Computed values

formula, space group, system, experimental value, functional, result
B2 RuAl, Pm-3m, +4.5% shear strain between [110] and [001], "unstrained RuAl (Pm-3m): resistivity 14.3 μΩ cm (polycrystal, 300 K, van der Pauw)", DFT-PBEsol, intrinsic resistivity at 300 K 7.0 μΩ-cm
BaCu2GeSe4, I222, -, -, DFT-r2SCAN, magnetic moment per atom 0.00 μB per atom
monoclinic WReB, C2/m, -, -, DFT-r2SCAN, volume per atom 11.9 Å³/atom
CaSiF6, Fm-3m, -, CaSiF6 (tetragonal): formation enthalpy -2824 kJ/mol (298.15 K), PBE0, heat of formation -3.68 eV per atom